Computed values

At the HSE06 hybrid DFT level, YCuZnAs2 in No. 156 shows a calculated bandgap of 0.46 eV. According to r2SCAN+rVV10, manganese chromium telluride (MnCr$_{2}$Te$_{6}$) in C2/m has a site-projected magnetic moment of Mn of 3.52 Bohr magnetons and a site-projected magnetic moment of Cr of 2.98 Bohr magnetons. According to DFT (PBEsol), zinc-blende cadmium monosulfide in F$\bar{4}$3m has an atomic volume of 24.7 Å³ per atom. As measured, it has a volume of 24.81 Å³/atom (diffraction). According to r2SCAN+D3(BJ), tin zirconium vanadium selenide (SnZrV$_{2}$Se$_{8}$) in P2/m (at 1 GPa) has a net magnetization of 0.18 Bohr magnetons per atom. According to r2SCAN meta-GGA, Cu$_{2}$GeMnS$_{4}$ in I$\bar{4}$2m (at 300 K) has a 50% thermal conductivity accumulation frequency of 42 cm^-1 and a 90% thermal conductivity accumulation frequency of 71 cm^-1. According to r2SCAN+rVV10, hexagonal cobalt(0001) grown on tungsten disulfide (0001) (remark: this method failed a lab check: work of separation) has a work of separation (WoS) of 0.949 J/m^2. At the HSE06 hybrid DFT level, MgCdTe2 in R3m shows a calculated bandgap of 2.22 eV. According to r2SCAN+rVV10, sodium protactinium neptunium selenide (Na$_{4}$PaNp$_{3}$Se$_{8}$) in R$\bar{3}$m has a shortest Pa–Se distance of 2.90 Å, a shortest Np–Se distance of 2.93 Å and a shortest Na–Se distance of 3.00 Å. According to MGGAC, Br$_{2}$H$_{2}$Hf$_{2}$STe in Pm has a photon energy at which the absorption coefficient reaches 10 μm⁻¹ of 2.485 eV, a reflectivity at 589 nm of 24.88 %, an index of refraction at 589 nm of 2.990, an extinction coefficient at 589 nm of 0.009, an index of refraction at 193 nm of 2.027 and an extinction coefficient at 193 nm of 1.564. According to r2SCAN meta-GGA, the Pd-Bi compound Pd$_{3}$Bi in P6$_{3}$/mmc has a density of states at the Fermi level with spin-orbit coupling of 0.62 per eV per atom. At the r2SCAN meta-GGA level, the Y-Zr-Ir compound YZr$_{2}$Ir$_{3}$ in P4/mmm shows a bare intraband plasma frequency ħω_p of 4.72 eV, a lowest principal unscreened plasma frequency of 4.36 eV, a lowest plasmon energy of 13.54 eV, a plasmonic quality factor −ε$_{1}$/ε$_{2}$ at 633 nm of 0.01, a percentage of solar radiation absorbed by an opaque slab of 43 % and a visible light transmittance of a 10 nm film of 30 %. According to r2SCAN+rVV10, Pm-3n V3Si(110) on P63/mcm Hf5Al3N(10-10) has a work of separation (WoS) of 4.04 J/m^2, a minimum interfacial distance of 2.50 Å and a contact potential difference Φ(V$_{3}$Si) − Φ(Hf$_{5}$Al$_{3}$N) of -0.821 eV. At the HSE06 hybrid DFT level, scandium indium nitride (Sc$_{3}$InN$_{4}$) in Pmmm shows a calculated bandgap of 1.78 eV. According to r2SCAN + SOC, zinc aluminum bromide (ZnAl$_{2}$Br$_{8}$) in C2/m has a spin-orbit-induced spin splitting in the valence band of 0.00 meV, a valence-band spin-splitting coefficient α of 0.00 eV Å, a CB spin splitting of 0.00 meV and a spin-splitting coefficient α$_{CB}$ of 0.00 eV Å. At the r2SCAN meta-GGA level, La8RhIr4 in R-3m shows a shear modulus of elasticity of 18.0 GPa, a Young's modulus (Y) of 47.3 GPa, a Poisson's ratio (μ) of 0.32, a density ρ of 8.05 g/cm3, a bulk modulus −V(∂P/∂V) of 40.1 GPa and an elastic anisotropy (universal index) of 0.49. According to HSE06 hybrid DFT, cesium potassium gold antimonide (Cs$_{3}$K$_{2}$AuSb$_{2}$) in R$\bar{3}$m has a calculated bandgap of 1.80 eV. According to r2SCAN meta-GGA, copper beryllium tin sulfide (Cu$_{2}$BeSnS$_{4}$) in I$\bar{4}$2m (at 300 K) has a frequency below which phonons contribute 50% of κ$_{L}$ in 100 nm grains of 55 cm^-1 and a frequency below which phonons contribute 90% of κ$_{L}$ in 100 nm grains of 93 cm^-1. At the HSE06 hybrid DFT level, cesium yttrium tungsten oxide (CsYW$_{2}$O$_{8}$) in P$\bar{3}$m1 shows a calculated bandgap of 6.19 eV. At the DFT (PBEsol) level, Ni6PtGa in P4/mmm shows an atomic volume of 11.4 Å³ per atom. According to r2SCAN meta-GGA, the Ba-Ni-Cu compound Ba$_{6}$NiCu in P$\bar{3}$1c has an atomic volume of 50.4 Å³ per atom. According to r2SCAN+rVV10 shifted to the HSE06 gap, H$_{6}$MgO$_{16}$S$_{4}$ in P2$_{1}$/c has a direct absorption onset at α = 1 μm⁻¹ of 9.44 eV, a calculated optical absorption onset relative to E$_{g}$ of 1.13 eV, a direct absorption onset at α = 10 μm⁻¹ of 10.22 eV, an optical absorption coefficient for vertical transitions at a wavelength of 589 nm of 0.00 per μm and a theoretical maximum power conversion efficiency of a 0.5 μm thick solar cell from direct absorption of 0.0 %. At the r2SCAN meta-GGA level, BNi$_{3}$Pd$_{3}$Si$_{2}$ in P$\bar{6}$2m shows a shear modulus of elasticity of 66 GPa and a Young's modulus (Y) of 180 GPa. According to r2SCAN meta-GGA, the Sc-Rh-Au compound Sc$_{5}$Rh$_{4}$Au in P4/mmm has a bare intraband plasma frequency ħω_p of 4.60 eV, a lowest principal unscreened plasma frequency of 4.31 eV, a lowest plasmon energy of 11.16 eV, a plasmonic quality factor −ε$_{1}$/ε$_{2}$ at 633 nm of 0.73, a percentage of solar radiation absorbed by an opaque slab of 40 % and a visible light transmittance of a 10 nm film of 50 %. At the HSE06 hybrid DFT level, VSe in P63/mmc shows a calculated direct gap E$_{g}$^dir of 2.97 eV. According to PBE+U, ytterbium nickel phosphide (Yb$_{2}$Ni$_{12}$P$_{7}$) in P$\bar{6}$ has a spin magnetic moment of Ni of 0.88 Bohr magnetons. At the r2SCAN meta-GGA level, TlScS2 in P63/mmc shows a dominant Raman mode frequency of 291 cm^-1, a percent of the area under the Raman spectrum due to the strongest band of 97, a Raman efficiency of the strongest peak of 310 ×10⁻⁹ per cm per sr, a total Raman efficiency S$_{tot}$ of 320 ×10⁻⁹ per cm per sr and an average electronic dielectric constant of 7.89. According to r2SCAN+rVV10, C$_{12}$H$_{12}$N$_{2}$O$_{3}$S in P$\bar{1}$ has a hole effective mass m$_{h}$* at 4° from [010] of 3.1 m_0, an effective hole mass 8° away from the [10$\bar{1}$] direction of 12 m_0 and an effective hole mass 17° away from the [111] direction of 30 m_0. According to r2SCAN meta-GGA, Ba2InSn3 in Cm has an elastic constant C$_{46}$ of -4.7 GPa. At the r2SCAN+rVV10 level, gallium bismuth arsenide (Ga$_{4}$BiAs$_{3}$) in Amm2 shows a s$_{11}$(0 K) of 9.88 1/TPa, a s$_{22}$(0 K) of 9.83 1/TPa, a s$_{33}$(0 K) of 13.9 1/TPa, a s$_{12}$(0 K) of -0.25 1/TPa, a s$_{13}$(0 K) of -4.29 1/TPa and a s$_{23}$(0 K) of -4.33 1/TPa. According to r2SCAN+rVV10, rubidium potassium sodium bromide (Rb$_{2}$KNaBr$_{4}$) in P2/m has a conduction-band effective mass of 0.38 m_0. According to r2SCAN meta-GGA, a-Zr$_{62}$N$_{38}$ (remark: a learned potential made the glass; some cells are partly ordered) has a harmonic vibrational heat capacity per unit mass at 500 K of 0.377 kJ/(kg K) and a harmonic vibrational heat capacity per unit mass at 600 K of 0.385 kJ/(kg K). At the r2SCAN meta-GGA level, TaPtSe4 in P2/m (at 0.5 GPa) shows a DOS near E$_{F}$ (about ±0.2 eV) of 0.514 states/eV per atom.